DFT results

compound & symmetry & system & experimental value & theory & remark & volume per atom [Å3/atom] \\
\hline
L12 uranium trialuminide & - & - & volume = 19.23 Å³/atom (diffraction) & GGA-PBEsol & - & 18.9 \\
defect chalcopyrite HgIn$_2$Te$_4$ & I$\bar{4}$, #82 & - & volume = 33.81 Å³/atom (diffraction) & revPBE+D3 & - & 34.0 \\
tetragonal Ba$_2$IrO$_4$ & I4$_1$/acd, #142 & - & - & r2SCAN meta-GGA & - & 15.4 \\
KCr4O8 & I4/m & - & - & r2SCAN+U & - & 10.8 \\
trigonal V$_2$TiSiC$_4$ & P3m1, #156 & - & - & GGA-PBEsol & - & 11.3 \\
rhombohedral Mn$_3$Co$_3$Si$_2$ & R3m, #160 & - & - & r2SCAN meta-GGA & - & 11.2 \\
orthorhombic Ba$_2$CuO$_3$ & Immm, #71 & - & - & DFT-LDA & - & 16.2 \\
Pb$_x$Sc$_{1-x}$Se (x = 0.5) & Fm$\bar{3}$m, #225 & random-alloy phase & - & r2SCAN+rVV10 & The cell didn't keep the structure that is given, since its atoms moved up to 2.3 Å from their sites and it was strained by 11%, so its values are those of a distorted form & 26.6 \\
trigonal BaAgBiCl$_6$ & P$\bar{3}$1c, #163 & - & - & r2SCAN+rVV10 & - & 29.5 \\
tetragonal PdSbO$_4$ & I4$_1$md, #109 & - & - & r2SCAN meta-GGA & - & 11.6 \\
orthorhombic CaRh$_2$B$_2$ & Fddd, #70 & - & volume = 14.29 Å³/atom (diffraction) & r2SCAN meta-GGA & - & 14.4 \\
Zr2CoGa3 & Cm & - & - & r2SCAN meta-GGA & - & 16.6 \\
tetragonal LiSrPd & P4/nmm, #129 & - & - & r2SCAN meta-GGA & - & 23.7 \\
ZnGa7 & Fm-3m & - & - & r2SCAN meta-GGA & - & 17.4 \\
Sc9Al3N2 & P-3m1 & at 16 GPa & - & r2SCAN meta-GGA & - & 16.3 \\
rhombohedral NaIn2UBr6 & R3 & - & - & r2SCAN+U & - & 36.5 \\
tetragonal CuInBr$_4$ & I$\bar{4}$, #82 & - & - & r2SCAN meta-GGA & - & 31.7 \\
monoclinic Hg3SSeTe & Cm & - & - & Stillinger-Weber (force field) & - & 28.7 \\
Sr2TaN3 & C2/c & - & volume = 17.68 Å³/atom (diffraction) & r2SCAN meta-GGA & - & 17.8 \\
cubic Co$_2$GaGe & Fm$\bar{3}$m, #225 & +1.5% isotropic strain within the (001) plane & - & HSEsol & - & 11.7 \\
monoclinic C$_5$H$_{13}$Cl$_3$N$_2$Zn & P2$_1$, #4 & P = 8 GPa & C5H13Cl3N2Zn (P21) at ambient pressure: volume = 11.21 Å³/atom (293 K, diffraction) & HSE06+D3 & - & 8.4 \\
GaAl4BAs6 & Cm & - & - & r2SCAN meta-GGA & - & 21.3 \\
SnTe0.733Sb0.267 & Fm-3m & random alloy & - & r2SCAN+rVV10 & - & 30.5 \\
triclinic MgRu$_2$O$_8$ & P1, #1 & - & - & r2SCAN+rVV10 & - & 16.3 \\
orthorhombic YbZn$_3$O$_4$ & Cmmm, #65 & - & - & r2SCAN meta-GGA & - & 11.0 \\
hexagonal ditungsten nitride & P6$_3$/mmc, #194 & +4.5% isotropic strain within the (10$\bar{1}$0) plane & - & DFT-LDA & - & 12.3 \\
monoclinic ordered ZrSe$_{1.5}$Te$_{0.5}$ & C2/m, #12 & uniaxial strain ∥ [010]: +1% & - & rev-vdW-DF2 & - & 26.7 \\
CaLa2Rh4Sb3 & P-4m2 & - & - & r2SCAN meta-GGA & - & 22.1 \\
rhombohedral MgSbBr$_6$ & R$\bar{3}$m, #166 & - & - & r2SCAN+rVV10 & - & 39.2 \\
P2O3F4 & Pcca & - & - & r2SCAN+rVV10 & - & 13.3 \\
rhombohedral Ca$_3$La$_6$BiP$_2$S$_6$ & R$\bar{3}$, #148 & - & - & r2SCAN meta-GGA & - & 26.6 \\
rhombohedral Fe$_3$SnGe & R$\bar{3}$m, #166 & - & - & r2SCAN meta-GGA & - & 15.3 \\